Calculated properties

Crystal  Space group  System  Functional  Result  experimental value
SrCu2Se2  I4/mmm  on the lattice of BaCu2Se2  DFT (PBEsol)  average nearest-neighbor distance 2.666 Å; ⟨d_NN⟩ (Sr site, 8-fold coordination) 3.303 Å  -
SrLa2Cu6  P6/mmm  (10-13) surface  r2SCAN meta-GGA  work function 3.08 eV  -
germanium monotelluride  Pnma, orthorhombic  -  r²SCAN+D4  E_form -0.02 eV/atom  GeTe (R3m): formation enthalpy -49.5 kJ/mol (powder, 298 K)
Na3Be3SiAs2  P-6m2, hexagonal  -  r2SCAN meta-GGA  shear modulus μ 29 GPa; Young's modulus 72 GPa  -
LiVF6  R-3, rhombohedral  -  r²SCAN+rVV10  E_form -3.07 eV/atom  -
matlockite-type SrFBr  P4/nmm  -  rSCAN  calculated minimum direct energy gap 5.723 eV  -
VSSe  P6_3mc, hexagonal  freestanding sheet, 3-layer  PBE+D3(BJ)  cleavage energy 0.63 J/m²  -
Na3NbO4  P2/c  no spin  r2SCAN meta-GGA  mean atomic volume 12.0 Å3/atom  Na3NbO4 (C2/m): volume 12.25 Å³/atom (300 K, diffraction)
CsCuF3  C2/c  -  HSE06 hybrid DFT  mean atomic volume 19.4 Å3/atom  -
Ruddlesden–Popper Nd2Ti2O5S2  -  -  HSE06, on the structure from r²SCAN  HSE06 electronic dielectric constant 5.65  -
Sr2SO  P4/mmm, tetragonal  -  DFT (PBEsol)  crystallographic density D_x 4.157 g/cm³; average nearest-neighbor distance 2.813 Å; mean O–neighbor distance (6 nearest neighbors) 2.815 Å; mean S–neighbor distance (6 nearest neighbors) 2.815 Å  -
SnO (dopant: Na, doping density: 10^15.4/cm³, growth: 450 °C at anion share 0.2)  -  -  VASP (PBEsol with hybrid band edges)  log10 of the free hole concentration p in cm⁻³ 16.22; decimal logarithm of the solubility in atoms per cubic centimetre 18.48; supersaturation Δμ -0.463 eV  -
HfTiSi4  P2_1/m, monoclinic  neutral vacancy on the Hf sublattice (V(Hf)), 24 atoms per supercell, pure elements as reference  MACE-MPA-0 (machine-learned potential)  E_f 3.69 eV  -
PbPtF8  P-1, triclinic  -  r²SCAN+rVV10  crystallographic density D_x 7.12 g/cm³; energy relative to competing phases 5 meV per atom; cohesive energy 3.41 eV/atom  -
Rb2SnTe5  I4/mcm  -  r²SCAN+rVV10  E_form -0.66 eV/atom  -
Pd3As2Se2  P-3m1, trigonal  (0001) surface plane  r2SCAN meta-GGA  E_surf 0.14 J/m²  -
Ir2O3  Pbcn  -  r2SCAN meta-GGA  E_form -0.50 eV/atom  -
ScNiC2  Amm2, orthorhombic  -  r2SCAN meta-GGA  crystallographic density D_x 5.01 g/cm³; energy relative to competing phases -14 meV per atom; cohesive energy 6.37 eV/atom; Fermi-level density of states 0.29 per eV per atom  -
K2Zn2W3O12  P1, triclinic  -  r2SCAN meta-GGA  crystallographic density D_x 5.19 g/cm³; energy relative to competing phases 60 meV per atom; cohesive energy 5.47 eV/atom  -
LiCr2O4  P2_1/c, monoclinic  -  r2SCAN meta-GGA  crystallographic density D_x 4.72 g/cm³; cohesive energy 5.11 eV/atom; Fermi-level density of states 0.213 per eV per atom  -
LiMoP  F-43m, cubic  -  r2SCAN meta-GGA  crystallographic density D_x 5.02 g/cm³; energy relative to competing phases 399 meV per atom; cohesive energy 3.80 eV/atom; Fermi-level density of states 0.66 per eV per atom  -
GaSbCl  P-3m1, trigonal  -  r²SCAN+rVV10  mean atomic volume 31.4 Å3/atom  -
MgAg2Zn  Fm-3m, cubic  -  PET-OMAD-S (machine-learned potential)  mean atomic volume 16.2 Å3/atom  volume 16.78 Å³/atom (diffraction)
TaCoSi  Pnma, orthorhombic  -  r2SCAN meta-GGA  crystallographic density D_x 11.38 g/cm³; energy relative to competing phases -119 meV per atom; cohesive energy 6.46 eV/atom; Fermi-level density of states 0.22 per eV per atom  -
LiPt  R-3m, rhombohedral  -  r2SCAN meta-GGA  crystallographic density D_x 12.33 g/cm³; energy relative to competing phases -68 meV per atom; cohesive energy 4.27 eV/atom; Fermi-level density of states 0.28 per eV per atom  -
cadmium silicon diphosphide  I-42d, tetragonal  -  r²SCAN+rVV10  crystallographic density D_x 3.99 g/cm³; energy relative to competing phases -121 meV per atom; cohesive energy 3.59 eV/atom  density 4 g/cm³ (chalcopyrite)
half-Heusler LuNiBi  -  -  HSE06 hybrid DFT  calculated minimum direct energy gap 0.953 eV  -
RaHgTeS  Cmc2_1, orthorhombic  -  an optimally tuned hybrid (PBE-based)  tuned percentage of short-range HF exchange 29.7 %; quadratic spread of the Wannier function used to tune the functional 3.47 Å²  -
Mo2CuAl  P4/mmm, tetragonal  -  PET-OMat-S (machine-learned potential)  lowest q = 0 optical phonon frequency ν_opt (minus sign if imaginary) 117.2 cm⁻¹  -
Re2NiBe2Si  Cmcm, orthorhombic  spin-unpolarized  r2SCAN meta-GGA  crystallographic density D_x 12.31 g/cm³; cohesive energy 5.76 eV/atom; Fermi-level density of states 0.286 per eV per atom  -
Ac2CdH2  I4/mmm, tetragonal  -  DFT-LDA  E_form -0.51 eV/atom  -
HfRuGe  Pnma  no spin  r2SCAN meta-GGA  calculated bandgap energy 0.00 eV  -